Calculated properties

[DFT-PBEsol] V2Se3 in P-1 (remark: not the ground state): V/N = 17.6 Å^3/atom
[WC] hexagonal lithium tantalum telluride LiTaTe2 in P63/mmc, No. 194: V/N = 22.5 Å^3/atom
[DFT (r2SCAN)] tetragonal lanthanum cobalt silver nitride La2CoAgN in P4/mmm, No. 123: modulus of the nitrogen nuclear quadrupole coupling e²Qq/h = 0.035 MHz, highest NQR transition frequency for N = 0.028 MHz
[G0W0@r²SCAN] BeB2CN4 in I-42m: calculated direct QP gap (G₀W₀+SOC) = 6.33 eV, calculated direct QP gap minus fundamental QP gap (G_0W_0, SOC included) = 0.00 eV
[M08-SO] orthorhombic CdCu2Se4Si in Pmn21, No. 31, ε_[010] = +3%, uniaxial: calculated Eg = 3.69 eV
[DFT (r2SCAN)] tetragonal intermetallic Ta5W in P4/mmm, No. 123: ε2 at 3 eV excluding the intraband (Drude) term = 16, ε2 at 5 eV excluding the intraband (Drude) term = 15
[hybrid DFT (HSE06)] baddeleyite-type hafnia, complex of O-site S and a native O interstitial (remark: S_O–O_i(+2) has rearranged away from the named sites): binding energy Eb (S(O)^{••} + O(i)^{×} -> (S(O)–O(i))^{••}, positive = bound) = 3.78 eV
[DFT (r2SCAN)] trigonal Ag2HfO8P2 in P-3, No. 147: V/N = 14.2 Å^3/atom
[r²SCAN+rVV10] cubic sodium silver bromide Na3AgBr4 in Pm-3m, No. 221: principal component of the electric field gradient at the sodium site = -0.025 ×10²¹ V/m², ηQ(Na) = 0.00, modulus of the sodium nuclear quadrupole coupling e²Qq/h = 0.064 MHz, highest NQR transition frequency for Na = 0.032 MHz, principal component of the electric field gradient at the silver site = 0.00 ×10²¹ V/m²
[revTPSS] cubic ruthenium(IV) oxide (RuO2) in Pa-3, No. 205: bulk modulus = 302 GPa [experiment: bulk modulus = 399 GPa (cubic Pa-3)]
[r²SCAN+rVV10] film of rhombohedral Bi (01-12) on 4H SiC (11-20) (remark: this method failed a lab check: work of separation): ideal work of separation (W_sep) = 1.20 J/m²
[DFT (r2SCAN)] monoclinic O8Se2TlY in C2/m, No. 12: average electron effective mass = 0.89 m_e
[r²SCAN + spin-orbit coupling] monoclinic lanthanum cobalt germanide La2Co2Ge in C2/c, No. 15: La orbital moment for magnetization along the b axis = -0.001 Bohr magnetons, Co orbital moment for magnetization along the b axis = 0.069 Bohr magnetons
[TPSS] AlB2Fe2 MAB phase: electronic density of states near the Fermi level (within about 0.4 eV) = 0.351 states/eV per atom, spin polarisation in the vicinity of the Fermi level = -3.33 %, largest on-site spin moment = 1.406 Bohr magnetons [experiment: ordered moment = 1.22 μB (for Fe, 5 K, SQUID saturation magnetization per Fe atom)]
[PBE0] HoFeO3 in Pnma (remark: 4f moments left out): site-resolved spin magnetic moment of Fe = 3.98 Bohr magnetons [experiment: ordered moment = 4.6 μB (for Fe, neutron diffraction)]
[r²SCAN+rVV10] Ir (111)–TiS3 monolayer interface (remark: the sheet didn't stay whole): work of adhesion W_adh for rigid separation = 2.633 J/m², interlayer spacing at the contact = 2.195 angstrom, work function Φ of the contact = 5.619 eV, vacuum level with the sheet relative to that without it = -0.670 eV
[rVV10] triclinic C18H16Cl2N4Pd in P-1, No. 2, external pressure of 0.5 GPa (remark: doubtful): average electron effective mass = 8.53 m_e
[r²SCAN+U] triclinic strontium chromium ruthenium oxide Sr6Cr2RuO12 in P-1, No. 2: dE_g/dP = 2.5 meV/GPa, calculated V(dE_g/dV) = -0.34 eV, volume dependence of the magnetic moment, ∂ln m/∂ln V = 0.47, hydrostatic bulk modulus = 136 GPa
[r²SCAN+rVV10] AuF in Pnma: DOS at EF with SOC = 0.05 per eV per atom
[DFT (r2SCAN)] Gd3Pt in Pnma: average partial charge on gadolinium by Bader partitioning = 0.83 e, average partial charge on platinum by Bader partitioning = -2.49 e
[r²SCAN shifted to the HSE06 gap] YTiSbO6 in P312: direct optical absorption onset E_onset at 1 μm⁻¹ = 4.86 eV, calculated absorption onset relative to the band gap = 0.22 eV, direct optical absorption onset E_onset at 10 μm⁻¹ = 5.12 eV, absorption coefficient at 589 nm from direct transitions = 0.00 per μm, ideal PCE at 0.5 μm absorber thickness (direct transitions only) = 0.0 %
[r²SCAN+U] orthorhombic manganese chromium tungsten oxide MnCr2WO8 in Cmmm, No. 65: total magnetic moment per atom = 0.00 μB/atom
[PET-OMat-S (machine-learned potential)] RuPd2NiGe2 in P-4m2 (remark: without LO-TO splitting): highest phonon wavenumber at q = 0 (without LO–TO splitting) = 274 cm⁻¹
[DFT (r2SCAN)] kieserite-type ZnSeO4·H2O, (011) slab, top layer O (out of 3 O), then 2 O (out of 3 O) and SeH, from the bulk band edges: E_vac − E_CBM = 4.66 eV
[DFT (r2SCAN)] tetragonal scandium hafnium zirconium oxide Sc2HfZrO in P4/mmm, No. 123: modulus of the hafnium nuclear quadrupole coupling e²Qq/h = 369 MHz, highest NQR transition frequency for Hf = 79.1 MHz, principal component of the electric field gradient at the zirconium site = -2.24 ×10²¹ V/m², ηQ(Zr) = 0.00, modulus of the zirconium nuclear quadrupole coupling e²Qq/h = 9.53 MHz, highest NQR transition frequency for Zr = 2.86 MHz
[DFT (r2SCAN)] monoclinic potassium pentaselenide (K2Se5) in C2/m, No. 12: calculated direct gap Eg,dir = 1.325 eV
[DFT (r2SCAN)] orthorhombic intermetallic LaAg2Al10 in Fmmm, No. 69: ε2 at 0.5 eV excluding the intraband (Drude) term = 167, ε2 at 0.75 eV excluding the intraband (Drude) term = 105, ε2 at 1 eV excluding the intraband (Drude) term = 81, ε2 at 1.25 eV excluding the intraband (Drude) term = 54, ε2 at 1.5 eV excluding the intraband (Drude) term = 39, ε2 at 2 eV excluding the intraband (Drude) term = 25
[DFT (r2SCAN)] tetragonal niobium ruthenium boride Nb2RuB2 in P4/mnc, No. 128: ε2 at 3 eV excluding the intraband (Drude) term = 23, ε2 at 5 eV excluding the intraband (Drude) term = 14
[DFT (r2SCAN)] η-Cu2OZr4: average partial charge on zirconium by Bader partitioning = 1.05 e, average partial charge on copper by Bader partitioning = -1.35 e, average partial charge on oxygen by Bader partitioning = -1.50 e
[HSE06 + spin-orbit coupling] tetragonal beryllium oxide (BeO) in P42/mnm, No. 136, holes: peak thermoelectric power factor per relaxation time at 300 K = 18 ×10¹⁰ W/(m K² s), peak thermoelectric power factor per relaxation time at 600 K = 46 ×10¹⁰ W/(m K² s), peak thermoelectric power factor per relaxation time at 900 K = 73 ×10¹⁰ W/(m K² s)
[HSEsol] CoGa2 in P4/mmm: electronic density of states near the Fermi level (within about 0.2 eV) = 0.349 states/eV per atom, Fermi-surface average of vF = 8.361 10⁵ m/s
[DFT (r2SCAN)] Fe2Mo Laves phase, (10-11) slab, top layer half a layer of Fe, then 2 Fe: scalar surface stress ½ Tr f (positive if tensile) = 3.1 N/m